DFT results

Q: What does r2SCAN+rVV10 give for SrGa2PaI8 (P2/m)?
A: The EFG Vzz (Sr) is 2.34 ×10²¹ V/m², the asymmetry parameter of the electric field gradient at Sr is 0.98, the modulus of the strontium nuclear quadrupole coupling e²Qq/h is 17.3 MHz, the Sr NQR frequency ν_NQR (highest line) is 2.64 MHz, the EFG Vzz (Ga) is 3.20 ×10²¹ V/m² and the asymmetry parameter of the electric field gradient at Ga is 0.25.

Task: estimate the r2SCAN meta-GGA result for LiSr2Ge3 (Fddd).
Answer: Fermi-level DOS projected onto Sr 4d orbitals (per eV per Sr atom) 0.17, Fermi-level DOS projected onto Ge 4s orbitals (per eV per Ge atom) 0.003 and Fermi-level DOS projected onto Ge 4p orbitals (per eV per Ge atom) 0.17

Q: What does r2SCAN meta-GGA give for fluorite-type NiSi2?
A: The lowest optical-branch frequency at the BZ center (negative for an imaginary mode) is 318.0 1/cm.

Task: estimate the r2SCAN+rVV10 result for Tl2U2S5 (Cmce).
Answer: absolute value of the spin moment μS at the U site (SOC included) 1.71 Bohr magnetons

Q: What does r2SCAN with spin–orbit coupling give for CaMg6VO8 (P4/mmm)?
A: The orbital moment μL of V for spins parallel to the c axis is -0.022 Bohr magnetons and the mL(V) with spins along the a direction is -0.024 Bohr magnetons.

Task: estimate the r2SCAN meta-GGA result for Sc5Co2Pd4Sn2Sb3 (I-4m2).
Answer: mass per unit volume 7.18 g cm⁻³, formation energy with respect to competing phases 4 meV atom⁻¹, cohesive energy per atom 4.65 eV per atom and density of states at the Fermi energy 0.22 per eV per atom

Task: estimate the r2SCAN+rVV10 result for MnIrO6 (C2).
Answer: asymmetry parameter of the electric field gradient at Mn 0.95

Q: What does r2SCAN+rVV10 give for Cs2HgS2 (Pbam)?
A: The Bader volume averaged over Cs sites is 37.7 Å3, the Bader volume averaged over Hg sites is 35.5 Å3 and the Bader volume averaged over S sites is 35.3 Å3.

Task: estimate the r2SCAN+U+rVV10 result for Mg5O2(AsO4)2 (P-1) (no spin).
Answer: bulk modulus 53 GPa

Q: What does HSE06 hybrid DFT give for CrGeSe3 (P2_1/m)?
A: The calculated lowest direct bandgap is 1.08 eV.

When RbTiO(AsO4) (Pna21) is measured, the volume is 14.89 Å³/atom (295 K, diffraction).
Task: estimate the PBE+D3 result for RbTiO(AsO4) (Pna21).
Answer: volume per atom 15.1 A^3/atom

Task: estimate the r2SCAN meta-GGA result for TaCrMn (Imma).
Answer: bare plasma frequency ωpl 2.71 eV, root-mean-square Fermi velocity 1.97 ×10⁵ m/s, λ × ρ0 14.4 ×10⁻¹⁶ Ω m², ħω_p,min 2.61 eV, Drude plasma energy (maximum over directions) 2.90 eV and figure of merit ρλ along the optimal transport axis 12.4 ×10⁻¹⁶ Ω m²